Calculated properties

According to r2SCAN+rVV10, Ag2MgSnTe4 (I-4, No. 82) has a mean atomic volume of 33.0 Å³/atom.

At the r2SCAN meta-GGA level, Sr2Ti2Sb2OF2 (I4/mmm, No. 139) shows a mean atomic volume of 19.8 Å³/atom.

Experiment gives MgGeO3 (C2/c) a volume of 10.88 Å³/atom (293 K, diffraction). According to MACE-MPA-0+D3(BJ) (machine-learned potential), MgGeO3 (P21/m) has a mean atomic volume of 12.3 Å³/atom.

At the SevenNet-l3i5 (machine-learned potential) level, IrPdNi2Si2 (P4mm) shows a mean atomic volume of 12.7 Å³/atom.

When CdSe (P63mc) is measured, the volume is 28.05 Å³/atom (diffraction). At the PET-OMat-S (machine-learned potential) level, zinc-blende CdSe (F-43m) shows a mean atomic volume of 29.9 Å³/atom.

According to r2SCAN meta-GGA, hexagonal BaTcO3 has a mean atomic volume of 13.6 Å³/atom.

In experiments on unstrained CuS (P63/mmc), the volume is 16.82 Å³/atom (55 K, diffraction). According to r2SCAN+D3(BJ)-ATM, cupric sulfide (CuS) (P63mc, No. 186) (+2.4% biaxial strain in the (0001) plane) has a mean atomic volume of 17.4 Å³/atom.

According to r2SCAN meta-GGA, Ba4Ga3Si (Pmm2) (no spin) has a mean atomic volume of 34.6 Å³/atom.

According to r2SCAN+rVV10, ordered LaSe1.75S0.25 (P1, No. 1) has a mean atomic volume of 25.5 Å³/atom.

In experiments on unstrained BaSi2 (P6/mmm), the volume is 26.87 Å³/atom (diffraction). At the DFT-LDA level, barium silicide (BaSi2) (P6/mmm, No. 191) (-0.5% uniaxial strain along [11-20]) shows a mean atomic volume of 23.8 Å³/atom.

In the lab, unstrained Na (Im-3m) shows a volume of 39.49 Å³/atom (293 K, diffraction). According to HSE06 hybrid DFT, elemental sodium (Na) (Im-3m, No. 229) (-2.25% biaxial strain in the (111) plane) (remark: doubtful: the k-mesh, or the interpolation on it, may be too coarse) has a mean atomic volume of 36.2 Å³/atom.

According to DFT (PBEsol), Ta2Pt4Ni3 (C2/m, No. 12) has a mean atomic volume of 13.9 Å³/atom.